LaAg₂BiO₂S₂ (space group P4mm, tetragonal) by r2SCAN => atomic volume 18.4 Å³ per atom
niobium oxide triiodide (NbOI₃) (space group C2/m, monoclinic) by rVV10 => atomic volume 31.3 Å³ per atom
Ti2Ru5 (space group R-3m) by PET-OMAD-S (machine-learned potential) => atomic volume 14.0 Å³ per atom
cadmium metastannate (CdSnO₃) (space group R32, rhombohedral) by SevenNet-l3i5 (machine-learned potential) => atomic volume 13.5 Å³ per atom
C6H5BF2O2 (space group P21/c) by r²SCAN+rVV10 => atomic volume 9.6 Å³ per atom [experiment: volume = 9.84 Å³/atom (100 K, diffraction)]
In4NAs2Sb (space group P-4m2) by PBEsol => atomic volume 25.8 Å³ per atom
Nb₄VCrC₂N₄ (space group Cm, monoclinic), (100) biaxial strain, ε = -3% by PET-OMAD-S (machine-learned potential) => atomic volume 9.7 Å³ per atom
NaAgGa₂Se₄ (space group I4̄2m, tetragonal) by r2SCAN => atomic volume 25.6 Å³ per atom
HfZr₅Rh₄Cu₂ (space group I4mm, tetragonal), (110) biaxial strain, ε = +4.5% by HISS => atomic volume 17.8 Å³ per atom
Ni₄Si₃P (space group Pm, monoclinic) by r2SCAN => atomic volume 11.9 Å³ per atom
K₅NaO₂S (space group Cm, monoclinic) by PBEsol => atomic volume 27.6 Å³ per atom
ErPt₂ (space group Fd3̄m, cubic) by B3LYP => atomic volume 19.0 Å³ per atom [experiment: volume = 18.11 Å³/atom (diffraction)]
Pd3Sn (space group Fm-3m) by PBEsol => atomic volume 15.8 Å³ per atom [experiment: Pd3Sn (Pm-3m): volume = 15.71 Å³/atom (diffraction)]
Ti₆GaSb (space group Pm3̄, cubic) by LAK => atomic volume 17.6 Å³ per atom
Sn₃CdS₄ (space group Pm3̄m, cubic), (001) biaxial strain, ε = -1.6% by r2SCAN => atomic volume 22.8 Å³ per atom
BaY₂Se₃ (space group P3̄m1, trigonal) by r²SCAN+rVV10 => atomic volume 26.9 Å³ per atom
InGa₄PAs₄ (space group R3m, rhombohedral), at a pressure of 2 GPa by PBEsol => atomic volume 22.6 Å³ per atom
CaBi₂RuO₆ (space group C2, monoclinic) by r2SCAN => atomic volume 14.0 Å³ per atom
Cu₃AuIn₈ (space group Pm3̄m, cubic) by rMS-RPBEl => atomic volume 21.7 Å³ per atom
InAl₃Sb₂As₂ (space group R3m, rhombohedral) by PBEsol => atomic volume 27.3 Å³ per atom
Y₂AgF₈ (space group C2/m, monoclinic) by optB88-vdW => atomic volume 14.6 Å³ per atom
La₃CuAu₂In₃ (space group P6̄2m, hexagonal) by r2SCAN => atomic volume 24.9 Å³ per atom
CaNi₃B₂ (space group P6/mmm, hexagonal) by r2SCAN => atomic volume 10.9 Å³ per atom
TiTa (space group P4/mmm, tetragonal) by PBEsol => atomic volume 16.9 Å³ per atom
Ba2LaReO6 (space group Fm-3m) by r2SCAN => atomic volume 16.0 Å³ per atom
Ag₁₂CuIn₃ (space group P4/mmm, tetragonal), +1.2% strain applied along the [110] axis by PET-OMAD-S (machine-learned potential) => atomic volume 17.2 Å³ per atom
HfTaIr6 (space group P4/mmm) by r2SCAN => atomic volume 15.1 Å³ per atom
Tl3PaSe4 (space group Cmmm) by r²SCAN+rVV10 => atomic volume 30.8 Å³ per atom
CeB (space group Cmcm, orthorhombic) by r2SCAN => atomic volume 20.2 Å³ per atom
Mg₂Al₂Se₅ (space group P3̄m1, trigonal), at a pressure of 2 GPa by r²SCAN+D3(BJ) => atomic volume 22.0 Å³ per atom
HfTiTe₄ (space group P2/m, monoclinic), at a pressure of 4.5 GPa by HSE06+D3(BJ) => atomic volume 24.1 Å³ per atom
NaCd₂AlTe₄ (space group I4̄2m, tetragonal) by MACE-MPA-0+D3(BJ) (machine-learned potential) (remark: doubtful: it relaxed to a cell whose proportions differ from the given one's by over 8%) => atomic volume 33.8 Å³ per atom